First-principles data

Cs3Bi in Fm-3m | r²SCAN | ⟨d_NN⟩ 4.060 angstrom | a 9.376 angstrom | mean bond length between the Cs site and its 8 nearest neighbours 4.060 angstrom; vs lab value: a = 9.31 Å (powder, X-ray diffraction)
hexagonal MoP(11-20) surface, d_slab = 11.2 Å | GGA-PBEsol | ⟨d_NN⟩ 2.409 angstrom | film thickness measured between the outermost atomic centers 9.899 angstrom | closest atom–atom distance 2.359 angstrom
CuBr in P63mc, on the lattice of CuCl | GGA-PBEsol | ⟨d_NN⟩ 2.279 angstrom | mean bond length between the Br site and its 4 nearest neighbours 2.293 angstrom
Ag2AlBZrO6 in R3m, using the K2AlBZrO6 cell parameters | GGA-PBE | ⟨d_NN⟩ 1.804 angstrom | Ag-site bond distance averaged over the first neighbor shell 2.900 angstrom
NaRhO2 in R-3m, on the lattice of NaCoO2 | GGA-PBEsol | ⟨d_NN⟩ 2.056 angstrom | mean bond length between the Rh site and its 6 nearest neighbours 2.004 angstrom
HfWCN in P3m1, (11-20) surface, 8.9 Å film | GGA-PBEsol | ⟨d_NN⟩ 2.108 angstrom | film thickness measured between the outermost atomic centers 7.582 angstrom | closest atom–atom distance 1.985 angstrom
LuPd2In in Fm-3m, using the ScPd2In cell parameters | GGA-PBEsol | ⟨d_NN⟩ 2.808 angstrom | mean bond length between the Lu site and its 8 nearest neighbours 2.808 angstrom
In2Ga2AlAs5(0 1 0) surface in Cm, d_slab = 4.1 Å | LDA | ⟨d_NN⟩ 2.426 angstrom | film thickness measured between the outermost atomic centers 2.828 angstrom | closest atom–atom distance 2.385 angstrom
orthorhombic perovskite CdSnO3(0 0 1) surface, d_slab = 11.1 Å | GGA-PBE | ⟨d_NN⟩ 2.121 angstrom | film thickness measured between the outermost atomic centers 10.18 angstrom | closest atom–atom distance 2.006 angstrom
CaF2 in Fm-3m, under biaxial strain of +4.5% in the (001) plane, other dimensions fixed | GGA-PBEsol | ⟨d_NN⟩ 2.420 angstrom | distance from calcium to the closest atom in its first coordination shell 2.420 angstrom | largest Ca–ligand distance in the first coordination shell 2.420 angstrom
GaBPSb in P3m1, under biaxial strain of +3% in the (0001) plane, other dimensions fixed | GGA-PBEsol | ⟨d_NN⟩ 2.182 angstrom | distance from gallium to the closest atom in its first coordination shell 2.379 angstrom | largest Ga–ligand distance in the first coordination shell 2.379 angstrom
InGaN2 in R-3m, on the lattice of ScGaN2 | GGA-PBEsol | ⟨d_NN⟩ 2.142 angstrom | mean bond length between the In site and its 6 nearest neighbours 2.244 angstrom